formula & symmetry & system & functional & calculated band gap [eV] & lab value \\
\hline
H4 K2 Pt1 Rb2 & I4/mmm & - & HSE06 & 1.8 & - \\
orthorhombic copper germanium selenide & - & - & HSE06 & 0.1 & band gap 0.78 eV \\
cubic lead(II) titanate & - & - & GGA-PBE & 1.7 & - \\
Ge2 Pb1 Si1 & P-4m2 & cell parameters taken from SnSiGe2 & LDA & 0.0 & - \\
Br1 F4 Na1 Pb2 & P4/mmm & - & HSE06 & 3.8 & - \\
Cs1 F6 Hg2 In1 & I-4 & - & HSE06 & 3.6 & - \\
B1 rubidium fluoride & - & - & an optimally tuned hybrid with spin-orbit coupling & 10.7 & band gap 10.3 eV (rock salt, mostly low-temperature values) \\
Ge2 Nb1 Si2 W1 & Cm & (001) plane strained biaxially by +2%, remaining dimensions unchanged & r²SCAN & 0.0 & - \\